Simulation summary

## MoWTi2S8 [Pmm2, no. 25], neutral vacancy on the S sublattice (VS) (next to 2 Mo and 1 Ti), 24-atom cell
HSE06+D3(BJ) results
DOS within ~0.4 eV of E_F: 0.220 states/eV per atom

## InCuAgMg [F-43m, no. 216], Ga replacing In (GaIn), 1 in 8
sX-LDA results
DOS within ~0.4 eV of E_F: 0.204 states/eV per atom

## PdCu2V [I4/mmm, no. 139]
DFT-r2SCAN results
DOS within ~0.4 eV of E_F: 0.666 states/eV per atom
frequency of the highest optical mode at Γ in the computed cell: 272.9 cm^-1
enthalpy of mixing ΔH_mix from the P4/mmm end members VCu3 and VPd3: -51.40 meV per atom

## MoV3O6 [R3, no. 146], S replacing O (S_O) (site 2 of 2), 1 in 24
DFT (LDA) results
remark: doubtful
DOS within ~0.4 eV of E_F: 0.645 states/eV per atom
spin polarization near the Fermi level: 45.86 %
net spin magnetization integrated over the cell: 12.14 μ_B
maximum site-projected spin moment: 1.378 μ_B

## PbCuPd2 [Pmmn, no. 59]
r2SCAN-L results
DOS within ~0.4 eV of E_F: 0.400 states/eV per atom

## GaRu2Y5 [Fmmm, no. 69]
r2SCAN+SOC results
DOS within ~0.4 eV of E_F: 0.720 states/eV per atom

## Ni6Pt2Fe6CoMn [Cm, no. 8]
DFT-PBEsol results
DOS within ~0.4 eV of E_F: 1.139 states/eV per atom
spin polarization near the Fermi level: -27.84 %
maximum site-projected spin moment: 2.966 μ_B
enthalpy of mixing ΔH_mix from the Cm end members MnFe3PtNi3 and CoFe3PtNi3: -1.834 meV per atom

## Sr2Au3Al4Sb [P-4m2]
DFT-PBEsol results
DOS within ~0.4 eV of E_F: 0.422 states/eV per atom

## Ir4NiCoSi4 [P-3m1, no. 164], 2 + 2 superlattice
OFR2 results
DOS within ~0.4 eV of E_F: 0.355 states/eV per atom

## SrSi2 [P6_3/mmc, no. 194]
DFT-HSE06 results
DOS within ~0.4 eV of E_F: 0.244 states/eV per atom

## L10 CuAu [P4/mmm, no. 123], Hg replacing Au (HgAu), 1 in 16
WC results
remark: doubtful: it relaxed to a cell whose proportions differ from the given one's by over 8%
DOS within ~0.4 eV of E_F: 0.282 states/eV per atom

## TiNi5 [Cmmm]
DFT-r2SCAN results
DOS within ~0.4 eV of E_F: 1.049 states/eV per atom
Hill-averaged shear modulus G_H: 89.30 GPa
aggregate Young's modulus Y (VRH): 235.6 GPa
VRH Poisson's ratio: 0.319
longitudinal wave velocity of the polycrystalline aggregate: 6.273 km/s
S-wave velocity of the polycrystalline material: 3.235 km/s

## WSc3N4 [P2/c, no. 13]
DFT-PBEsol results
DOS within ~0.4 eV of E_F: 0.196 states/eV per atom

## AlTa8 [I4/mmm, no. 139]
DFT-r2SCAN results
DOS within ~0.4 eV of E_F: 0.941 states/eV per atom

## Cu5NiCo2 [Pmm2, no. 25], neutral Cu on the Ni site (CuNi), 32-atom cell
DFT-PBEsol results
DOS within ~0.4 eV of E_F: 0.730 states/eV per atom
spin polarization near the Fermi level: -42.33 %
net spin magnetization integrated over the cell: 12.82 μ_B
maximum site-projected spin moment: 1.607 μ_B

## Au2LaGe2 [P4/nmm, no. 129], neutral La on the Au site (LaAu) (5-fold site), 30-atom cell
DFT-r2SCAN results
DOS within ~0.4 eV of E_F: 0.358 states/eV per atom

## SnNb3S8 [P-3m1, no. 164]
r2SCAN+rVV10 results
DOS within ~0.4 eV of E_F: 0.449 states/eV per atom

## W6NbTa [P4/mmm, no. 123], neutral vacancy on the Nb sublattice (VNb), 32-atom cell
DFT-r2SCAN results
DOS within ~0.4 eV of E_F: 0.515 states/eV per atom

## ScZrSb [P4/nmm, no. 129]
TM results
DOS within ~0.4 eV of E_F: 0.895 states/eV per atom

## Al4La [Immm, no. 71]
optB86b-vdW results
DOS within ~0.4 eV of E_F: 0.491 states/eV per atom

## Sn3Ti5 [P6_3/mcm, no. 193], Mn replacing Sn (MnSn), 1 in 12
DFT-PBEsol results
DOS within ~0.4 eV of E_F: 0.933 states/eV per atom

## SnGe7 [R3], neutral Ge vacancy (site 3 of 3), 32-atom cell
TASK results
DOS within ~0.4 eV of E_F: 0.203 states/eV per atom

## L10 IrV
SOGGA results
DOS within ~0.4 eV of E_F: 1.051 states/eV per atom

## Sr4AlGaTe8 [Pm]
DFT-HSE06 results
DOS within ~0.4 eV of E_F: 0.048 states/eV per atom

## Sn2CuAu [P1, no. 1], neutral Sn self-interstitial (Sn_i), 24-atom cell
DFT-PBEsol results
DOS within ~0.4 eV of E_F: 0.367 states/eV per atom

## InTlSb4 [P6/mmm, no. 191], 2 + 2 superlattice
TPSS results
DOS within ~0.4 eV of E_F: 0.517 states/eV per atom

## Bi5Y3O4 [C2, no. 5]
HSEsol results
DOS within ~0.4 eV of E_F: 0.275 states/eV per atom

## BiSnCu2Au2 [I4mm, no. 107], Ag replacing Au (AgAu) (next to 1 Au, 4 Bi, 4 Cu and 1 Sn), 1 in 10
GAM results
DOS within ~0.4 eV of E_F: 0.343 states/eV per atom

## rhombohedral Fe17Y2 [R-3m, no. 166]
DFT-r2SCAN results
DOS within ~0.4 eV of E_F: 0.598 states/eV per atom
spin polarization near the Fermi level: -52.87 %
maximum site-projected spin moment: 2.916 μ_B
observed: ordered moment = 1.88 μB (for Fe, 10 K, neutron powder diffraction)

## Al3CuNi4 [P4/mmm, no. 123], neutral vacancy on the Cu sublattice (VCu), 32-atom cell
HISS results
DOS within ~0.4 eV of E_F: 0.290 states/eV per atom

## Ba3Ge2Si2 [Immm, no. 71], neutral Ge self-interstitial (Ge_i), 35-atom cell
HISS results
DOS within ~0.4 eV of E_F: 0.339 states/eV per atom

## Ga7N3As4 [R3m, no. 160]
TM results
DOS within ~0.4 eV of E_F: 0.070 states/eV per atom